Computed values

BaHfN2 (P4/nmm) by r2SCAN+SOC -> r2SCAN+SOC band gap 1.60 eV [experimental value: band gap 2.17 eV (polycrystal, optical absorption edge)]
Ag2Hf(BO3)2 (C2/m) by r2SCAN+SOC -> r2SCAN+SOC band gap 1.77 eV
Rb2NiF6 (Fm-3m) by r2SCAN+SOC -> r2SCAN+SOC band gap 2.55 eV
C9H12Cl2N4 (P-1) by r2SCAN+SOC -> r2SCAN+SOC band gap 3.63 eV
K(H2SeO3)(HSeO3) (P2_1/c) by r2SCAN+SOC -> r2SCAN+SOC band gap 4.88 eV [experimental value: K(H2SeO3)(HSeO3) (Pbcn): optical gap 4.88 eV (single crystal, 293 K, optical absorption edge)]
ordered Cs0.5Rb0.5Te0.5Se0.5 (P3m1) by r2SCAN+SOC -> r2SCAN+SOC band gap 0.76 eV
Na2ReO3 (P6_3/mcm) by r2SCAN+SOC -> r2SCAN+SOC band gap 2.22 eV
La2SnO5 (Pbam) by r2SCAN+SOC -> r2SCAN+SOC band gap 2.83 eV